Experiment gives Bi2O3 (P-421c) a volume of 16.88 Å³/atom (diffraction).
Task: estimate the r2SCAN+rVV10 result for Bi2O3 (P-421c).
Answer: volume 16.8 Å³/atom

Task: estimate the SevenNet-l3i5 (machine-learned potential) result for rhombohedral AuYF6 (R-3, rhombohedral) (remark: doubtful: it relaxed to a cell whose proportions differ from the given one's by over 8%; without LO-TO splitting).
Answer: highest zone-center phonon frequency 502 cm-1